Calculated properties

crystal  space group  case  measured  method  remark  electronic heat capacity coefficient γ [mJ/(mol K²)]
CoPtH6  R-3  -  -  PBEsol+DMFT  -  15.648
tetragonal CuBa$_2$O$_2$F$_2$  #139  P = 8 GPa  -  PBEsol+DMFT  doubtful: the run may have ended in a false, metastable or unconverged electronic or spin state  14.525
tetragonal CrWB$_2$  #109  -  -  PBEsol+DMFT  -  5.496
ε-Ti$_2$N  #136  -  -  PBEsol+DMFT  -  4.275
rhombohedral Cu$_4$BeS$_5$  #160  -  -  PBEsol+DMFT  -  14.47
orthorhombic Li$_3$CdRh$_2$  #65  -  -  PBEsol+DMFT  -  8.946
CrB-type VB  -  -  -  PBEsol+DMFT  -  1.772
Ti5Si  R32  at 5 GPa  -  PBEsol+DMFT  -  13.338
TaNbSi3C5  P3m1  at 6 GPa  -  PBEsol+DMFT  -  10.39
Nb3Mo  C2/m  -  Nb0.75Mo0.25 (alloy, bcc, Im-3m): Sommerfeld coefficient 4.52 mJ/(mol K²)  PBEsol+DMFT  -  10.416
orthorhombic RuB$_2$  -  +0.75% shear deformation between [001] and [100]  RuB2 (Pmmn): Sommerfeld coefficient 1.65 mJ/(mol K²) (from 0.085 to 3 K, from the heat capacity, on a polycrystal)  PBEsol+DMFT  -  1.461
orthorhombic TiOBr  #59  -  -  PBEsol+DMFT  -  6.450